Calculated properties

Cu₂SnTe₃ (101) on a Sb₂TeSe₂ (0001) substrate; r2SCAN+rVV10 (remark: this method failed a lab check: work of separation); ideal work of separation 0.38 J m-2
GaCuMn [P6₃/mmc]; DFT (r2SCAN); L* value 77; CIELAB red-green coordinate a* 1; yellowness (b*) 0.00; chroma C* 1
PuSO₇Te [P2₁/c]; r2SCAN+rVV10; magnitude of the Pu spin magnetic moment with spin-orbit coupling 3.29 μB; total spin moment (SOC included) 3.85 μB per formula unit
Al₃NiMg₃Si₂ [P-62m]; DFT (r2SCAN); unscreened Drude plasma energy 4.40 eV; lowest bare plasma energy over all polarisations 3.68 eV; lowest plasmon frequency 15.94 eV; solar absorptivity of the opaque material 41 %; luminous transmittance T_lum for a 10 nm thin film 13 %; energy width ΔE of the hyperbolic window 0.00 eV
Rh₂RuCo [Pmmm]; DFT (r2SCAN); mean Bader atomic volume of cobalt 10.4 Å³; mean Bader atomic volume of ruthenium 13.6 Å³; mean Bader atomic volume of rhodium 14.2 Å³
Sn₂NbS₅Se [P3m1]; PBEsol+DMFT; maximum dynamically screened moment of a d shell in the paramagnetic state 0.243 μB; largest instantaneous d-shell magnetic moment 1.700 μB; m*/m_band 1.173
HfSrO₃ [R-3c]; DFT (r2SCAN) (remark: without LO-TO splitting); highest phonon wavenumber at q = 0 (without LO–TO splitting) 825 1/cm
InHf₂C MAX phase; DFT (r2SCAN); electrical resistivity at 300 K 12 micro-ohm cm; vs expt.: resistivity 20 μΩ cm (polycrystal, 295 K)